{"formula": "NbPtSi", "sg": "Pnma, #62", "case": "(0 0 1) surface plane, 3.7 Å slab", "xc": "r2SCAN+rVV10", "work function [eV]": 4.27}
{"formula": "MnP-type nickel monosilicide", "case": "(0 1 1) surface plane, Si-terminated, with Ni beneath", "xc": "r²SCAN", "work function [eV]": 4.79, "expt.": "NiSi (Pnma): work function = 4.7 eV"}
{"formula": "Pt₈Si₂B", "sg": "C2/m, #12", "case": "(0 0 1) surface plane", "xc": "r²SCAN", "work function [eV]": 5.18}
{"formula": "Sr2Ag2In", "sg": "P4/mbm", "case": "(100) surface, 8.1 Å film", "xc": "LDA", "work function [eV]": 2.20}
{"formula": "Sr₄RhAg", "case": "(010)-cut slab, about 14 Å thick, orientation given in the ordered crystal's axes, with calcium in place of the outermost strontium", "xc": "HSEsol", "work function [eV]": 2.83}
{"formula": "MnPt₂Se₆", "sg": "C2/m, #12", "case": "(2 0 1̄) surface plane", "xc": "r²SCAN", "work function [eV]": 5.66}
{"formula": "MnAu₂", "sg": "I4/mmm, #139", "case": "(1 0 1) surface plane, Mn-terminated, with Au beneath", "xc": "r²SCAN", "work function [eV]": 3.64}
{"formula": "Rh₂Al₅", "sg": "P6₃/mmc, #194", "case": "(0001) surface plane, terminated by a half layer of Al, with 3 Al beneath", "xc": "r²SCAN", "work function [eV]": 3.78}
{"formula": "VGe₂O₆", "sg": "C2/c, #15", "case": "(0 0 1) surface plane, 7.8 Å slab", "xc": "r²SCAN", "work function [eV]": 7.14}
{"formula": "B1 indium monoselenide", "case": "(0 0 1) surface plane, 17.4 Å slab", "xc": "TASK", "work function [eV]": 4.00, "expt.": "InSe (R3m): work function = 4.5 eV ((001) face, XPS secondary-electron cutoff)"}
{"formula": "Ni₄CuZn₃", "sg": "I4/mmm, #139", "case": "(1 0 0) surface plane, spin-unpolarized", "xc": "r²SCAN", "work function [eV]": 4.04}
{"formula": "Mo₃Os₂C", "sg": "P4₁32, #213", "case": "(2 1 0) surface plane", "xc": "r²SCAN", "work function [eV]": 4.39}
{"formula": "ZrNi₂Cu", "sg": "I4/mmm, #139", "case": "(1 0 0) surface plane, 7.6 Å slab", "xc": "LDA", "work function [eV]": 4.29}
{"formula": "La2Zn6Ge3", "sg": "P-62m", "case": "(10-10) surface, 6.6 Å film", "xc": "r²SCAN", "work function [eV]": 3.24}
{"formula": "LaNiGa₂", "sg": "Cmmm, #65", "case": "(1 3 1) surface plane, Ni-terminated, with Ga beneath", "xc": "r²SCAN", "work function [eV]": 3.44}
{"formula": "ScZr₅N₄", "sg": "C2/m, #12", "case": "(1 1 1̄) surface plane", "xc": "r²SCAN", "work function [eV]": 2.94}
{"formula": "La₃Ga₂Ge₄", "sg": "C2/m, #12", "case": "(0 0 1) surface plane, 8.5 Å slab", "xc": "GGA-PBEsol", "work function [eV]": 4.00}
{"formula": "SiTe", "sg": "Fm-3m", "case": "(111) surface", "xc": "r2SCAN+rVV10", "work function [eV]": 4.49}
{"formula": "Pd₂AgCu₃", "case": "(101)-cut slab, approximately 8 Å thick, {310} in cubic notation, with gold replacing the outermost copper", "xc": "r²SCAN", "work function [eV]": 4.71}
{"formula": "SrNiIn₄", "sg": "Cmcm, #63", "case": "(1 1 2) surface plane, spin-unpolarized", "xc": "r²SCAN", "work function [eV]": 3.73}
{"formula": "LaIr₂Ga₂", "sg": "I4/mmm, #139", "case": "(0 0 1) surface plane, Ga-terminated, with 2 Ir beneath", "xc": "r²SCAN", "work function [eV]": 4.64}
{"formula": "LuAgSn", "sg": "P6̄2m, #189", "case": "(112̄1) surface plane, terminated by 2 Sn, with 2 Lu beneath", "xc": "r²SCAN", "work function [eV]": 4.22}
{"formula": "Mn₅Al₈", "sg": "I4̄3m, #217", "case": "(1 0 0) surface plane", "xc": "r²SCAN", "work function [eV]": 4.13}
{"formula": "Sc₂HfCu", "case": "(110)-cut slab, slab thickness of about 9 Å, surface indexed in the ordered cell", "xc": "LDA", "work function [eV]": 2.90}
{"formula": "YCu3P2", "sg": "C2/m", "case": "(001) surface, 19.0 Å film", "xc": "GGA-PBEsol", "work function [eV]": 2.60}
{"formula": "MnIn₄SnS₈", "sg": "R3m, #160", "case": "(101̄1) surface plane, In-terminated, with 4 S beneath", "xc": "r²SCAN", "work function [eV]": 6.10}
{"formula": "Pt₄S₃Se₅", "case": "Bi-on-Pt substitution (Bi_Pt) (site 4 of 4) in a sheet, 25% Bi doping", "xc": "LDA", "remark": "doubtful", "work function [eV]": 5.30}
{"formula": "ScSbTe", "sg": "P4/nmm, #129", "case": "(1 1 0) surface plane", "xc": "r2SCAN+rVV10", "work function [eV]": 4.54}
{"formula": "LaPd₂Ga", "sg": "Pnma, #62", "case": "(0 0 1) surface plane", "xc": "GGA-PBEsol", "work function [eV]": 3.34}
{"formula": "Sr₂MgSn", "sg": "Fm3̄m, #225", "case": "(1 1 0) surface plane, 8.5 Å slab", "xc": "r²SCAN", "remark": "doubtful", "work function [eV]": 3.18}
{"formula": "Co₆GaGe", "sg": "P6̄m2, #187", "case": "(112̄0) surface plane", "xc": "r²SCAN", "work function [eV]": 4.53}
{"formula": "Sm₅Fe₂Ga", "sg": "I4/mcm, #140", "case": "(1 0 0) surface plane", "xc": "r²SCAN", "work function [eV]": 2.84}